Laboratory data

compound	electron mass (measured) [m_e]
SiC (F-43m, transverse, 45 K)	0.247